Measured properties

When RbBr (NaCl type, Fm-3m, Z = 4, powder, 300 K, X-ray diffraction) is measured, the unit cell volume is 327.5 Å³, or 40.93 Å³ per atom.

Researchers measured CrB2 (P6/mmm, Z = 1, single crystal, single-crystal neutron diffraction) and found that its unit cell volume is 23.58 Å³, or 7.86 Å³ per atom.